Simulation summary

formula, symmetry, system, method, remark, result, measured
Ba3Bi2(PO4)4, C2/c, self-trapped hole, r2SCAN meta-GGA, -, self-trapping energy 1.18 eV; level position above the VBM 2.66 eV; distortion energy E_dist 1.48 eV, -
Fe2GaO2(BO3), Pbam, -, r2SCAN+U, -, B–O nearest-neighbor distance 1.37 angstrom; Fe–O nearest-neighbor distance 1.97 angstrom; Ga–O nearest-neighbor distance 1.98 angstrom, -
Tm3Fe4Ge4, Immm, -, r2SCAN meta-GGA, -, DOS at the Fermi level 0.55 per eV per atom, -
Ti2TaNb, P21/m, 2 + 2 superlattice, MACE-MPA-0 (machine-learned potential), doubtful: it relaxed to a cell whose proportions differ from the given one's by over 8%, volume 17.7 Å^3/atom, -
alpha-silver gallate, R-3m, under uniaxial strain of +1% in the [11-20] direction, HSE06 hybrid DFT, without LO-TO splitting, top zone-centre optical mode 673 cm^-1, "unstrained AgGaO2 (3-layer polytype, R-3m): highest zone-centre phonon 674 cm⁻¹ (powder, Raman)"
BaNi2Si2, I4/mmm, -, r2SCAN meta-GGA, -, magnitude of e²qQ/h at the Ni site 3.61 MHz; highest Ni NQR frequency 1.80 MHz; Vzz at the Si nucleus 3.02 ×10²¹ V/m²; EFG asymmetry parameter η at the Si site 0.00, -
Y4PdBi, P21/m, -, r2SCAN meta-GGA, -, Y–Pd nearest-neighbor distance 2.73 angstrom; Y–Bi nearest-neighbor distance 3.17 angstrom, -
LaY2Ag, P4/mmm, -, r2SCAN meta-GGA, -, volume 29.6 Å^3/atom, -